First-principles data

Within DFT (r2SCAN), monoclinic Al1 Cr1 In2 S6 [No. 15] is found to have a mh* (3° from a) of 0.81 m₀, a mh* along b of 1.1 m₀ and a hole mass 3° off the ab-plane normal of 4.6 m₀.
Aluminum hopping between interstitial positions in D022 TaAl3 [No. 139] (path: the easiest that leads in all three directions) was studied in r2SCAN on a learned potential's paths, where its activation energy for migration in all three dimensions equals 1.84 eV.
Within r2SCAN with HSE06 band edges, a native beryllium interstitial (Be_i) in orthorhombic Be2 S3 Zn1 [No. 43] is found to have a charge-state transition level (−/2−) referenced to the VBM of 3.59 eV and a charge-state transition level (−/2−) under the CBM of 0.51 eV.
MgHgS2 [P3m1] was studied in DFT (r2SCAN), where its one-dimensional √⟨u²⟩ for Mg at 0 K equals 6.1 pm, its one-dimensional √⟨u²⟩ for Mg at 300 K equals 12.8 pm, its one-dimensional √⟨u²⟩ for S at 0 K equals 5.5 pm, its one-dimensional √⟨u²⟩ for S at 300 K equals 13.1 pm, its one-dimensional √⟨u²⟩ for Hg at 0 K equals 4.8 pm and its one-dimensional √⟨u²⟩ for Hg at 300 K equals 18.4 pm.
Within r2SCAN shifted to the HSE06 gap, monoclinic As2 O6 Rh1 [No. 12] is found to have a refractive index extrapolated to infinite wavelength of 2.17, an electronic dielectric constant of 4.71, a refractive index at a wavelength of 589 nm of 2.27, a long-wavelength birefringence of 0.102, a birefringence at a wavelength of 589 nm of 0.142 and a direct optical absorption onset E_onset at 1 μm⁻¹ of 2.66 eV.
Within r2SCAN + spin-orbit coupling, trigonal Mg2 Sb2 Sr1 [No. 164] (remark: The undoped crystal's own electrons and holes change the coefficient by 10 μV/K or more up to 10¹⁸ per cm³ at 900 K, and the second set's often at heavier doping and lower temperature too. Those values hang on the gap, and on giving electrons and holes the same relaxation time. r2SCAN usually makes a gap too narrow. HSE06 gives these bands a gap of 1.27 eV) is found to have an intrinsic conductivity normalised by the relaxation time τ at 600 K of 0.00014 ×10¹⁸ per Ω m s and an intrinsic conductivity normalised by the relaxation time τ at 900 K of 0.010 ×10¹⁸ per Ω m s.
Within r2SCAN+rVV10, Tl3Sc3PaS8 [R-3m] (at 600 K) is found to have a κL along a of 0.85 W/(m·K), a κph ∥ b of 0.85 W/(m·K) and a c-axis phonon thermal conductivity kph of 0.36 W/(m·K).
Within r2SCAN+rVV10, tetragonal H2 Ra2 Te1 [No. 139] is found to have a basal-plane hole effective mass of 1.5 m₀ and an effective hole mass along the crystallographic c axis of 18 m₀.
Within r2SCAN+rVV10, monoclinic C16H13Cl2N3S [No. 15] is found to have an electron effective mass mn* (density of states) of 5.2 m₀, an electron effective density of states (Nc) at 300 K of 2.9e+20 cm^-3, a spacing of the two lowest CBs of 0.09 eV, a density of states effective mass of holes of 19 m₀, a NV (300 K) of 2.1e+21 cm^-3 and an energy spacing of the two uppermost valence bands of 0.00 eV.
Within DFT (r2SCAN), Eu2TiO5 [Pnma] is found to have a ΔHf of -3.31 eV/atom.
Within DFT (r2SCAN), the (001) surface of La3Co2Al3 [C2/m] (ending in half a plane of Al over La) is found to have a surface energy of 0.96 J m-2.
monoclinic Cu1 O8 P2 Sr2 [No. 12] (absolute temperature 300 K) was studied in DFT (r2SCAN), where its frequency at 50% cumulative lattice thermal conductivity for 100 nm grains equals 72 cm^-1 and its frequency at 90% cumulative lattice thermal conductivity for 100 nm grains equals 241 cm^-1.
Measurements on La2 O7 Si2 (P-1) find a volume of 13.17 Å³/atom (diffraction). Within MS1, monoclinic La2 O7 Si2 [No. 12] is found to have a volume of 14.8 Å3/atom.
When Mn7C3 (Pnma) is measured, the formation enthalpy is -0.1163 eV/atom (298 K). Mn7C3 [P63mc] was studied in DFT (r2SCAN), where its ΔHf equals 0.03 eV/atom.
monoclinic Cs2 In1 Rh1 Se2 Te2 [No. 10] was studied in r2SCAN+rVV10, where its volume equals 32.0 Å3/atom.
Within DFT (r2SCAN), Li2BaSnO4 [I-42m] is found to have an electron effective mass m* of 0.48 m₀.
tetragonal Al1 Fe6 Ge1 [No. 123] was studied in PBEsol+DMFT at 600 K with a fixed double counting, where its magnetic-ion share of the DMFT DOS at the gap edge where that share is smaller (0 if gapless or if a wide band sets the gap) equals 0.00 % and its DMFT lasting moment m averaged over the Fe sites equals 1.68 Bohr magnetons.
Within hybrid DFT (HSE06), the orthorhombic Ga6 Mg5 Zn1 (001) surface [No. 71] (19.0-Å-thick slab) is found to have a WF of 3.86 eV.
melt-quenched amorphous (La2O3)0.93(Al2O3)0.07 was studied in r2SCAN with HSE06's shift (remark: a learned potential made the glass), where its computed optical gap E_opt from Tauc extrapolation equals 4.96 eV and its refractive index (633 nm) equals 2.055.
monoclinic Mg1 Ni3 Si2 [No. 12] was studied in DFT (r2SCAN), where its net magnetization equals 0.00 μB per atom.
Europium on the zinc site (Eu_Zn) in cubic spinel ZnAl2S4 (defect formation energy minimized over growth conditions) was studied in r2SCAN with HSE06 band edges, where its formation energy at the VBM for charge state +1 equals 1.22 eV and its formation energy at the VBM for charge state 0 equals 2.43 eV.
Within DFT (r2SCAN), tetragonal ordered Mg2.5Zn0.5Ag2 [No. 123] is found to have an incompressibility of 68 GPa.
rhombohedral O13 Sc2 Zr5 [No. 146] (absolute temperature 300 K) was studied in DFT (r2SCAN), where its κL along a equals 1.9 W/(m·K), its κph ∥ b equals 1.9 W/(m·K) and its c-axis phonon thermal conductivity kph equals 2.2 W/(m·K).
CsKAgSb [P21/m] was studied in r2SCAN+rVV10, where its B/G equals 2.20, its longitudinal elastic wave velocity (vl) equals 2.64 km/s, its transverse sound velocity equals 1.41 km/s, its mean sound velocity vm equals 1.57 km/s, its Debye temperature θD equals 141 K and its κph,min equals 0.27 W/(m·K).